First-principles data

With HSE06, we obtain for Mg2PbH6 (P-31m) an elastic constant C33 of 54.17 GPa, an elastic constant C44 of 30.09 GPa, a Poisson's ratio (Hill average) of 0.277, a longitudinal speed of sound in a polycrystal of 4.334 km/s, a transverse speed of sound in a polycrystal of 2.407 km/s and an elastic Debye temperature of 342.6 K. Calculations on ScAlO3 perovskite (Pnma) with AM05 yield an elastic constant C33 of 388 GPa, an elastic constant C44 of 116 GPa and an elastic constant C66 of 155 GPa. Calculations on TaNb2B6 (R-3m) with HSE06 yield an elastic constant C33 of 485.1 GPa, an elastic constant C44 of 235.9 GPa, a Poisson's ratio (Hill average) of 0.211, a longitudinal speed of sound in a polycrystal of 8.382 km/s, a transverse speed of sound in a polycrystal of 5.073 km/s and an elastic Debye temperature of 799.7 K. Calculations on CeOs4P12 (Im-3) with vdW-DF2 yield an elastic constant C33 of 273 GPa, an elastic constant C44 of 102 GPa and an elastic constant C66 of 102 GPa. When CuBr (F-43m) is measured, the C44 is 14.7 GPa. Calculations on zincblende CuBr with r2SCAN0 yield an elastic constant C33 of 53.5 GPa, an elastic constant C44 of 16.5 GPa and an elastic constant C66 of 16.5 GPa. With r2SCAN, we obtain for Rb2K2MgP2 (R-3m) (on the lattice of Rb2K2CdP2) an elastic constant C33 of 37.68 GPa, an elastic constant C44 of 5.04 GPa, a Poisson's ratio (Hill average) of 0.305, a longitudinal speed of sound in a polycrystal of 3.566 km/s, a transverse speed of sound in a polycrystal of 1.888 km/s and an elastic Debye temperature of 186.4 K. Calculations on Ba2Sc2O5 (P4/mmm) with HSE06 yield an elastic constant C33 of 167.1 GPa, an elastic constant C44 of 53.88 GPa and a Poisson's ratio (Hill average) of 0.317. Calculations on K2Mg(CO3)2 (R-3m) with vdW-DF-cx yield an elastic constant C33 of 58.4 GPa, an elastic constant C44 of 8.5 GPa and an elastic constant C66 of 58.1 GPa. Experiment gives CeRhIn5 (P4/mmm) a C33 of 141.4 GPa (tetragonal HoCoGa5 type, single crystal, 300 K, resonant ultrasound spectroscopy), a C44 of 43.4 GPa (tetragonal HoCoGa5 type, single crystal, 300 K, resonant ultrasound spectroscopy) and a C66 of 41.8 GPa (tetragonal HoCoGa5 type, single crystal, 300 K, resonant ultrasound spectroscopy). With LAK, we obtain for CeRhIn5 (P4/mmm) an elastic constant C33 of 116 GPa, an elastic constant C44 of 37.9 GPa and an elastic constant C66 of 35.9 GPa. Calculations on TaCo2Al5 (I4/mmm) with PBEsol yield an elastic constant C33 of 256.7 GPa, an elastic constant C44 of 116.2 GPa, a Poisson's ratio (Hill average) of 0.217, a longitudinal speed of sound in a polycrystal of 6.724 km/s, a transverse speed of sound in a polycrystal of 4.040 km/s and an elastic Debye temperature of 559.3 K. Experiment gives MgAl2O4 (Fd-3m) a C44 of 154.8 GPa (cubic, single crystal, 298 K). With HSEsol, we obtain for MgAl2O4 spinel an elastic constant C33 of 291 GPa, an elastic constant C44 of 156 GPa and an elastic constant C66 of 156 GPa. Calculations on Hf2MoSi2 (P4/mbm) with PBEsol yield an elastic constant C33 of 279.1 GPa, an elastic constant C44 of 147.8 GPa, a Poisson's ratio (Hill average) of 0.234, a longitudinal speed of sound in a polycrystal of 5.793 km/s, a transverse speed of sound in a polycrystal of 3.415 km/s and an elastic Debye temperature of 444.2 K. With PBEsol, we obtain for Ta3Ru4Al (R-3m) an elastic constant C33 of 403.3 GPa, an elastic constant C44 of 46.77 GPa, a Poisson's ratio (Hill average) of 0.400, a longitudinal speed of sound in a polycrystal of 5.015 km/s, a transverse speed of sound in a polycrystal of 2.046 km/s and an elastic Debye temperature of 280.2 K. With PBEsol, we obtain for AlLaPt (P4/nmm) an elastic constant C33 of 83.25 GPa, an elastic constant C44 of 21.48 GPa, a Drude plasma energy (mean over directions) of 4.156 eV, a Drude plasma energy (in the basal plane) of 4.473 eV, a Drude plasma energy (along c) of 3.436 eV and a resistivity times mean free path, ρλ (mean over directions) of 13.74 10⁻¹⁶ Ω m². Calculations on ordered Y3MgAl0.5In1.5 (I4mm) with PBEsol yield an elastic constant C33 of 76.14 GPa, an elastic constant C44 of 56.21 GPa, a Poisson's ratio (Hill average) of 0.273, a longitudinal speed of sound in a polycrystal of 4.368 km/s, a transverse speed of sound in a polycrystal of 2.443 km/s and an elastic Debye temperature of 275.8 K. With LAK, we obtain for NbRh3 (Pm-3m) an elastic constant C33 of 369 GPa, an elastic constant C44 of 170 GPa and an elastic constant C66 of 170 GPa. Calculations on Li2PbF6 (P-31m) with BLYP yield an elastic constant C33 of 81.57 GPa, an elastic constant C44 of 34.39 GPa, a Poisson's ratio (Hill average) of 0.262, a longitudinal speed of sound in a polycrystal of 4.149 km/s, a transverse speed of sound in a polycrystal of 2.356 km/s and an elastic Debye temperature of 335.6 K. With HSE06, we obtain for TaVCN (P-3m1) an elastic constant C33 of 709.1 GPa, an elastic constant C44 of 225.6 GPa, a Poisson's ratio (Hill average) of 0.226, a longitudinal speed of sound in a polycrystal of 7.564 km/s, a transverse speed of sound in a polycrystal of 4.503 km/s and an elastic Debye temperature of 689.1 K. With revPBE+D3, we obtain for γ-Ni31Si12 an elastic constant C33 of 352 GPa, an elastic constant C44 of 72.1 GPa and an elastic constant C66 of 86.8 GPa. Measurements on CsPbCl3 (Pm-3m) find a C44 of 5.04 GPa (by ultrasound). With HSEsol, we obtain for cubic CsPbCl3 (Pm-3m) an elastic constant C33 of 59.1 GPa, an elastic constant C44 of 5.1 GPa and an elastic constant C66 of 5.1 GPa. Calculations on ordered Hf0.5Zr0.5STe (P-3m1) with rVV10 yield an elastic constant C33 of 44.61 GPa, an elastic constant C44 of 10.90 GPa and a Poisson's ratio (Hill average) of 0.239. Calculations on YZnSi (I41md) with PBEsol yield an elastic constant C33 of 216.0 GPa, an elastic constant C44 of 67.57 GPa, a Drude plasma energy (mean over directions) of 4.216 eV, a Drude plasma energy (in the basal plane) of 4.215 eV, a Drude plasma energy (along c) of 4.218 eV and a resistivity times mean free path, ρλ (mean over directions) of 15.92 10⁻¹⁶ Ω m². With r2SCAN, we obtain for Mg2YTaO6 (R3) an elastic constant C33 of 233.3 GPa, an elastic constant C44 of 83.00 GPa, a Poisson's ratio (Hill average) of 0.270, a longitudinal speed of sound in a polycrystal of 6.630 km/s, a transverse speed of sound in a polycrystal of 3.723 km/s and an elastic Debye temperature of 545.0 K.